Experimentally, TiPd3 (Pm-3m) has a volume of 13.94 Å³/atom (diffraction). Calculations on TiPd3 (space group I4/mmm) with HSE yield an average volume per atom of 14.8 Å^3/atom.
With HSE, we obtain for VPd2 (space group Immm) (-1% biaxial strain in the (010) plane) a calculated band gap Eg of 0.00 eV.